Calculated properties

When C<sub>16</sub>H<sub>12</sub>N<sub>8</sub>PdPtS<sub>4</sub> in C2/m is calculated with DFT-HSE06, the calculated VBM–CBM gap is 2.24 eV.
We ran r²SCAN+rVV10 on FeCo5Ga2 in P4/mmm and found that its calculated VBM–CBM gap is 0.00 eV.
We ran r²SCAN+U on NiZnO<sub>3</sub> in R-3 and found that its calculated VBM–CBM gap is 1.42 eV.
When ZnWO4 in P2/c, monoclinic (at the lattice parameters of MnWO4) is calculated with DFT-r2SCAN, the calculated VBM–CBM gap is 3.27 eV.
We ran HISS on Pb<sub>4</sub>B<sub>2</sub>O<sub>10</sub>S in P2<sub>1</sub>/c (with r2SCAN cell and atomic positions) and found that its calculated VBM–CBM gap is 4.71 eV. When it is measured, the band gap is 4.03 eV (monoclinic).
When Ca<sub>3</sub>SbP in C2/m is calculated with DFT-HSE06, the calculated VBM–CBM gap is 1.26 eV.
We ran DFT-HSE06 on V<sub>2</sub>Ag<sub>2</sub>O<sub>7</sub> in C2/m and found that its calculated VBM–CBM gap is 1.35 eV.
We ran DFT-HSE06 on CrMoN in P4/nmm and found that its calculated VBM–CBM gap is 0.00 eV.
When AlIn3Se4 in P1 is calculated with HSE06+D3, the calculated VBM–CBM gap is 1.59 eV.
We ran DFT-PBEsol on RbNa2CuO2 in I4/mmm (on the lattice of CsNa2CuO2) and found that its calculated VBM–CBM gap is 1.54 eV.
When UTl<sub>2</sub>O<sub>2</sub>Cl<sub>4</sub> in C2/m is calculated with DFT-HSE06, the calculated VBM–CBM gap is 3.49 eV.
We ran DFT (LDA) on Zr<sub>3</sub>S<sub>2</sub>Se<sub>2</sub>Te<sub>2</sub> in P-3m1 (+2% equibiaxial strain in (0001), other strain components zero) and found that its calculated VBM–CBM gap is 0.00 eV.
We ran DFT-HSE06 on AlNiPdHf in F-43m and found that its calculated VBM–CBM gap is 0.00 eV.
We ran DD-r²SCANH with spin-orbit coupling on ZnCd<sub>3</sub>Se<sub>4</sub> in P-43m and found that its calculated VBM–CBM gap is 1.91 eV.
We ran DD-r²SCANH with spin-orbit coupling on Al5Sb3Te3 in Cm and found that its calculated VBM–CBM gap is 1.78 eV.
When HgMg<sub>3</sub>Se<sub>2</sub>Te<sub>2</sub> in P3m1 is calculated with HSE12, the calculated VBM–CBM gap is 1.72 eV.
We ran DFT-HSE06 on CuPdCa<sub>2</sub>P<sub>2</sub> in P-6m2 (+2% equibiaxial strain in (0001), other strain components zero) and found that its calculated VBM–CBM gap is 0.00 eV.
We ran DFT-r2SCAN on B2 ruthenium monosilicide and found that its calculated VBM–CBM gap is 0.00 eV. As measured, RuSi (P213) has a band gap of 0.31 eV (activated resistivity).
When Nb<sub>4</sub>Li<sub>2</sub>O<sub>11</sub> in C2/c is calculated with DFT-r2SCAN, the calculated VBM–CBM gap is 3.14 eV.
We ran DFT-HSE06 on Cs<sub>6</sub>HBr<sub>2</sub>Cl<sub>3</sub> in C2/m and found that its calculated VBM–CBM gap is 4.20 eV.
When LaF2I in R-3m is calculated with HSE06+D3, the calculated VBM–CBM gap is 4.79 eV.
We ran DFT-HSE06 on WCrS<sub>4</sub> in P-6m2 and found that its calculated VBM–CBM gap is 0.00 eV.
We ran GW (G0W0@r²SCAN) on VZn<sub>2</sub>BiO<sub>6</sub> in P-1 and found that its calculated VBM–CBM gap is 4.66 eV. Measurements on it find a band gap of 2.4 eV (powder, diffuse reflectance).
When Li<sub>3</sub>RuLa<sub>2</sub> in R-3m (lattice fixed to that of La<sub>2</sub>RuZn<sub>3</sub>) is calculated with DFT-HSE06, the calculated VBM–CBM gap is 0.00 eV.